Sr2CrCl6 (strontium chromium chloride) in P2_1/c, No. 14 / r²SCAN+U+rVV10 / magnetic moment per atom 0.4 Bohr magnetons per atom
CsPb2F6 (cesium lead fluoride) in Fm-3m, No. 225 / r²SCAN+rVV10 / plasma frequency along the a axis 2.77 eV / ω_p,b 2.77 eV / plasma frequency ω_p along c 2.77 eV / highest Drude plasma frequency along any direction 2.77 eV
CaCuO2 in P4/mmm, +2% biaxial strain in the (100) plane / DFT (PBEsol) / min. optical phonon freq. at Γ (imag. as negative) 60.92 cm^-1
intermetallic Sc2PdAl8 in P4/mmm, No. 123 / r2SCAN meta-GGA / SC transition temperature (mu star = 0.10) 0.00 K / SC transition temperature (mu star = 0.16) 0.00 K
intermetallic Zr4IrBi2 in I4/mcm, No. 140 / r2SCAN meta-GGA / product of resistivity and electron mean free path along the least favourable axis 94.8 ×10⁻¹⁶ Ω m²
intermetallic BaPt2Bi2 in I4/mmm, No. 139 / r²SCAN+rVV10 / shortest Pt–Pt distance 2.69 Å / shortest Pt–Bi bond length 2.80 Å / shortest Ba–Bi bond length 3.63 Å
Ba2ZnSb2 (barium zinc antimonide) in Ibam, No. 72, p-type carriers / HSE06 + SOC / Seebeck coefficient (1e+18 cm⁻³ doping, 300 K) 455 uV/K / Seebeck coefficient (1e+19 cm⁻³ doping, 300 K) 263 uV/K / Seebeck coefficient (1e+20 cm⁻³ doping, 300 K) 102 uV/K / Seebeck coefficient (1e+21 cm⁻³ doping, 300 K) 38 uV/K
double perovskite WCa3O6 / HSEsol / theoretical band gap E_g 4.8 eV [observed: band gap 3.6 eV (powder, diffuse reflectance)]
CdUNAs in R-3m, No. 166 / DFT-LDA / magnetic moment per atom 0.2 Bohr magnetons per atom
P (010) covered by Bi2S3 (100) / r²SCAN+rVV10 / ideal work of separation 0.267 J/m^2 / shortest interatomic distance across the interface 3.05 Å / interfacial dipole -0.0336 eV
YInGaAlP4 in Pm / DFT (PBEsol) (remark: doubtful) / low-frequency dielectric constant 13
intermetallic La2PdGa7 (001) in P4mm, No. 99, outermost layer Ga, subsurface 2 Ga / r2SCAN meta-GGA / work function Φ 4.5 eV